compound	symmetry	case	expt.	theory	result
SnGe5Se5Te	P3m1	-	-	HSE12s	calculated smallest direct gap 0.723 eV
YScO2(O2)	Cm	temperature: 300	-	DFT (r2SCAN)	lattice thermal conductivity along c at 300 K by the Boltzmann equation in r2SCAN 11.30 W/(m K)
alpha-P3N5	No. 15	-	P3N5 (Imm2): bulk modulus 130.3 GPa (powder, high-pressure XRD); P3N5 (α): density 2.77 g/cm³	DFT (r2SCAN)	shear modulus 92.6 GPa; Young's modulus 231 GPa; Poisson ratio 0.25; density 2.74 g/cm³; hydrostatic bulk modulus 150 GPa; universal anisotropy index 0.93
CrPSe2S2	No. 12	-	-	r²SCAN+rVV10	energy above hull 22 meV/atom; cohesive energy 3.65 eV/atom; density 3.86 g/cm³